With DFT-r2SCAN, we obtain for the Mössbauer signal from 189Os nuclei in OsErB$_4$ (Pbam) an isomer shift against a source of ¹⁸⁹Ir (Os) of 0.12 mm/s.
With r2SCAN+rVV10, we obtain for BeCu$_2$SiTe$_4$ (I$\bar{4}$2m) a bulk over shear modulus of 1.96, a longitudinal sound speed of 4.29 km/s, a transverse sound speed of 2.36 km/s, a mean sound speed of 2.63 km/s, a Debye temperature of 269 K and a minimum lattice thermal conductivity of 0.59 W/(m K).
Calculations on TiNiSiO$_5$ (Pnnm) with r2SCAN+U yield a volume of 12.1 Å³/atom.
With r2SCAN+rVV10, without spin-orbit coupling, averaged at 300 K, over all directions, we obtain for Be3TeSe2 (Cmc21) a mean hole mass of 0.72 mₑ.
Experimentally, C2H3N5O2 (P21/c) has a volume of 10.71 Å³/atom (200 K, diffraction). Calculations on C$_2$H$_3$N$_5$O$_2$ (P2$_1$/c) with r2SCAN+rVV10 yield a volume of 9.9 Å³/atom.
With DFT-r2SCAN, we obtain for Gd$_5$Po$_2$O$_{10}$Cl$_3$ (C2/m) a cohesive energy of 5.64 eV/atom, a density of 6.92 g/cm³ and a formation energy with spin-orbit coupling of -2.744 eV/atom.
With DFT-r2SCAN, we obtain for Cr$_4$MnCdS$_8$ (F$\bar{4}$3m) a mean spins with what they induce (Mn) of 5 μB and a mean spins with what they induce (Cr) of 3 μB.
With r2SCAN+rVV10, we obtain for Ge$_2$Se$_3$S (Cm) a mean Bader charge (Ge) of 1.14 e, a mean Bader charge (Se) of -0.52 e and a mean Bader charge (S) of -0.73 e.